{"compound": "In5GaN5As", "space_group": "Cm", "system": "-2% biaxial strain in the (001) plane", "method": "GGA-PBEsol", "cell volume per atom [A^3/atom]": 16.0}
{"compound": "Tl3Co(NO2)6", "space_group": "Fm-3", "method": "r2SCAN+U", "largest ω_LO among the polar modes [1/cm]": 1431}
{"compound": "BaSr2S3", "space_group": "P-3m1", "method": "r2SCAN+rVV10", "average frequency weighted by the Ba partial VDOS [1/cm]": 94, "average frequency weighted by the Sr partial VDOS [1/cm]": 119, "average frequency weighted by the S partial VDOS [1/cm]": 194}
{"compound": "CaSiN2", "space_group": "Pbca", "system": "N on the Si site, site 8c at 0.23 0.52 0.81", "method": "DD-RSH-CAM", "remark": "further charges may be stable", "(2-/3-) CTL above the VBM [eV]": 3.44, "(2-/3-) CTL below the CBM [eV]": 2.01}
{"compound": "CaZn2Ge2", "space_group": "I4/mmm", "method": "r²SCAN", "theoretical density [g cm⁻³]": 5.48, "E_hull (compound itself excluded from the hull) [meV per atom]": 22, "energy of cohesion [eV per atom]": 2.92, "DOS at the Fermi level [per eV per atom]": 0.21}
{"compound": "C10H4Cl6N2", "space_group": "C2/c", "method": "r2SCAN+rVV10", "EFG tensor eigenvalue V_zz for N [×10²¹ V/m²]": -9.28, "asymmetry parameter η of the N EFG tensor": 0.17, "magnitude of e²qQ/h at the N site [MHz]": 4.59, "position of the highest-frequency peak in the nitrogen NQR spectrum [MHz]": 3.64}
{"compound": "Cs2S2", "space_group": "Immm", "system": "free carriers (electrons)", "method": "HSE06 with spin–orbit coupling", "maximum PF/τ at 300 K [×10¹⁰ W/(m K² s)]": 6.5, "maximum PF/τ at 600 K [×10¹⁰ W/(m K² s)]": 17, "maximum PF/τ at 900 K [×10¹⁰ W/(m K² s)]": 28}
{"compound": "NaPbYBr6", "space_group": "P-31c", "method": "r2SCAN+rVV10", "energy above the hull (EAH) [meV per atom]": 21, "energy of cohesion [eV per atom]": 3.62, "theoretical density [g cm⁻³]": 4.51, "ΔE_f with SOC [eV per atom]": -1.642}
{"compound": "rock-salt cadmium oxide (100) deposited on trigonal silica(10-11), coincidence cell 2", "method": "r2SCAN+rVV10", "ideal work of separation [J/m^2]": 1.59, "shortest film–substrate distance [Å]": 1.64, "interface dipole (ID) [eV]": -2.29}
{"compound": "CrSe", "space_group": "P63/mmc", "method": "DFT-LDA", "magnetic moment per atom [Bohr magnetons per atom]": 1.53}
{"compound": "RhCu3Ga3", "space_group": "P63/m", "method": "r²SCAN", "EFG tensor eigenvalue V_zz for Ga [×10²¹ V/m²]": -2.73, "asymmetry parameter η of the Ga EFG tensor": 0.87, "magnitude of e²qQ/h at the Ga site [MHz]": 11.3, "position of the highest-frequency peak in the gallium NQR spectrum [MHz]": 6.31}
{"compound": "Ba4AuZn3", "space_group": "Pmm2", "method": "r²SCAN", "Fermi-level DOS projected onto Ba 5d orbitals (per eV per Ba atom)": 1.22, "Fermi-level DOS projected onto Au 5d orbitals (per eV per Au atom)": 0.058, "Fermi-level DOS projected onto Zn 3d orbitals (per eV per Zn atom)": 0.006}
{"compound": "C14H14Cl2CuN2", "space_group": "P-1", "method": "r2SCAN+rVV10", "energy above the hull (EAH) [meV per atom]": 206, "energy of cohesion [eV per atom]": 4.87, "theoretical density [g cm⁻³]": 1.68}
{"compound": "ErPN2", "space_group": "P21/m", "method": "r²SCAN", "electron density-of-states effective mass [m_e]": 0.63, "CB effective density of states at 300 K [cm⁻³]": 1.2e+19, "energy distance from the lowest conduction band to the next [eV]": 1.89, "hole eff. mass [m_e]": 0.47, "m_dh* [m_e]": 1.5, "effective valence band density of states (300 K) [cm⁻³]": 4.5e+19}
{"compound": "B2 TiTc(111) deposited on rhombohedral yttrium oxyfluoride (0001)", "method": "r2SCAN+rVV10", "shortest film–substrate distance [Å]": 2.42, "interface dipole (ID) [eV]": 0.84}
{"compound": "InPO4·H2O", "space_group": "P-1", "method": "r²SCAN", "average frequency weighted by the In partial VDOS [1/cm]": 168, "average frequency weighted by the H partial VDOS [1/cm]": 1660, "average frequency weighted by the P partial VDOS [1/cm]": 643, "average frequency weighted by the O partial VDOS [1/cm]": 494}
{"compound": "SrTa2O6", "space_group": "P-31m", "system": "-1.2% biaxial strain in the (10-10) plane", "method": "MACE-MPA-0+D3(BJ) (machine-learned potential)", "cell volume per atom [A^3/atom]": 14.3, "measured": "unstrained SrTa2O6 (Pnma): volume = 13.12 Å³/atom (diffraction)"}
{"compound": "Ra2ThS6", "space_group": "P42/nmc", "method": "r2SCAN+rVV10", "Th 6d orbital occupancy per atom": 2.4, "Th 5f orbital occupancy per atom": 0.7, "Th 5f-band center vs. VBM (occupied states) [eV]": -1.45, "S 3p orbital occupancy per atom": 4.7, "S 3p-band center vs. VBM (occupied states) [eV]": -2.28}
{"compound": "Al5As3S3", "space_group": "Pmm2", "system": "S on the Al site, site 1a at 0 0 0", "method": "HSE", "(2+/+) CTL above the VBM [eV]": 0.07, "(2+/+) CTL below the CBM [eV]": 2.24, "(+/0) CTL above the VBM [eV]": 0.68, "(+/0) CTL below the CBM [eV]": 1.62, "(0/-) CTL above the VBM [eV]": 1.25, "(0/-) CTL below the CBM [eV]": 1.05}
{"compound": "NiZn2O4", "space_group": "Imma", "system": "-2.25% biaxial strain in the (010) plane", "method": "PBEsol+DMFT", "max. long-lived d moment (PM state) [μB]": 0.304, "largest unscreened (instantaneous) d-shell local moment [μB]": 1.234, "quasiparticle mass renormalization": 1.255}
{"compound": "SrY2Si3O10", "space_group": "P-1", "system": "Sr on the Y site, site 2i at 0.36 0.75 0.99, in the growth that favours it most", "method": "r2SCAN with HSE06 band edges", "remark": "further charges may be stable", "formation energy (charge +1, Fermi level at VBM) [eV]": 1.87, "formation energy (charge 0, Fermi level at VBM) [eV]": 1.68, "formation energy (charge -1, Fermi level at VBM) [eV]": 3.22}
{"compound": "ZrWGe2Si2", "space_group": "P4mm", "method": "GGA-PBEsol", "DOS within ~0.2 eV of E_F [states/eV per atom]": 0.305, "G_H [GPa]": 124.8, "Hill-averaged Young's modulus [GPa]": 298.1, "elastic stiffness coefficient c11 [GPa]": 277.4, "elastic stiffness coefficient c12 [GPa]": 110.9, "elastic stiffness coefficient c13 [GPa]": 95.62}
{"compound": "Cr3Se4", "space_group": "R-3", "method": "MACE-MPA-0 (machine-learned potential)", "remark": "without LO-TO splitting", "highest Γ-point phonon frequency [1/cm]": 263}
{"compound": "Ti2Mo2C3", "space_group": "C2/m", "method": "HSE", "computed E_gap [eV]": 0.00}
{"compound": "glassy Ge29Se66S5", "method": "r2SCAN+rVV10", "remark": "a learned potential made the glass", "density (d) [g cm⁻³]": 4.036, "Young's modulus E [GPa]": 14.513, "average coordination number Z": 2.583, "average bond distance [Å]": 2.366, "energy of formation [eV per atom]": -0.179}
{"compound": "Sc3WN5", "space_group": "R-3", "method": "r²SCAN", "theoretical density [g cm⁻³]": 4.50, "energy of cohesion [eV per atom]": 6.38}
{"compound": "La2NiRhGe4", "space_group": "Amm2", "method": "r²SCAN", "DOS(E_F) [per eV per atom]": 0.46}
{"compound": "Co2N", "space_group": "Pnnm", "system": "double counting: fixed, bands: pbesol, kelvin: 600", "method": "PBEsol+DMFT at 600 K with a fixed double counting, paramagnetic", "paramagnetic DMFT band gap [eV]": 0.0, "effective mass enhancement from dynamical mean-field theory": 1.69, "Sommerfeld coefficient γ per formula unit from DMFT [mJ/(mol K²)]": 15.1, "DMFT long-time local moment along one axis in the paramagnetic state, maximum over sites [μB]": 0.33, "largest DMFT instantaneous on-site magnetic moment (z component) [μB]": 1.56}
{"compound": "Y4RuCo", "space_group": "I422", "method": "optB88-vdW", "cell volume per atom [A^3/atom]": 23.6}
{"compound": "HfV2S4Se2", "space_group": "P-3m1", "method": "vdW-DF", "DOS within ~0.2 eV of E_F [states/eV per atom]": 0.417, "spin polarisation near the Fermi level [%]": 88.20, "maximum local spin moment [μB]": 1.354}
{"compound": "SrSO4", "space_group": "I41/amd", "method": "TPSS", "computed minimum direct band gap [eV]": 6.175}
{"compound": "Ir2Rh3", "space_group": "P21/m", "method": "PET-OMAD-S (machine-learned potential)", "G_H [GPa]": 209.6, "Hill-averaged Young's modulus [GPa]": 515.5, "Poisson's ratio (Voigt–Reuss–Hill average)": 0.230, "v_L (polycrystal) [km/s]": 5.965, "S-wave velocity of the polycrystalline material [km/s]": 3.532, "elastic-constant Debye temperature T_D [K]": 486.7}